compound  space group  system  observed  functional  remark  ΔHf [eV per atom]
ThHg2Cs2I6  No. 12  -  -  r2SCAN+rVV10  -  -1.23
Co2LaSbN  No. 63  -  -  r2SCAN  -  -0.59
AlNaGe  No. 129  -  -  HSE06  -  -0.22
Fe6CrV  No. 200  -  -  r2SCAN  -  0.03
C15 yttrium dialuminide  -  -  formation enthalpy -160.4 kJ/mol, or -0.5542 eV/atom (Calvet calorimetry)  PBE  -  -0.54
Sc2TeSeCl2  No. 15  -  -  PET-MAD-S 1.6+D3(BJ) (machine-learned potential)  -  -2.05
Cr12O17S  No. 5  -  -  r2SCAN+U  -  -2.23
VUP  No. 62  -  -  r2SCAN  -  -0.86
InCd12Na  No. 226  -  -  r2SCAN  -  -0.02
potassium niobium oxide  No. 221  -  KNbO3 (orthorhombic perovskite, Amm2): formation enthalpy -1336 kJ/mol (powder, 298 K, oxide melt solution calorimetry with thermochemical cycle)  r2SCAN+D4  -  -2.81
NiZnxSc1−xSb (x = 0.238)  No. 216  statistically disordered mixed crystal  -  r2SCAN  -  -0.78
ZnPb2Si2O7  No. 70  -  -  r2SCAN  -  -2.25
PdNiCuTa  No. 11  (1,1) superlattice  -  PET-OMat-S (machine-learned potential)  -  -0.24
Nb11W5  Pm-3m  -  -  r2SCAN  -  -0.02
B2PSb  No. 115  -  -  MACE-MPA-0 (machine-learned potential)  -  0.12
Bi2CaSrLi2  No. 164  -  -  HSE06  -  -0.94
Cu2YBaSi2  No. 164  -  -  PET-OMat-S (machine-learned potential)  -  -0.48
Ba16GeO17  No. 1  -  -  r2SCAN+rVV10  -  -2.73
Tl2(C2H2O4)(C2O4)  No. 14  -  -  r2SCAN+rVV10  -  -1.12
Sr3BrCl5  No. 12  -  -  r2SCAN+rVV10  -  -2.76
Zn2Mg2S3Se  No. 160  -  -  HSE06  doubtful: it includes the strain energy of another functional's geometry  -1.19
Cu7Si2  No. 164  -  -  r2SCAN  -  -0.02
Zn2Pb3Te5  No. 119  -  -  PBEsol  -  -0.16
Li3F2Cl  P-3m1  -  -  PBEsol  -  -2.50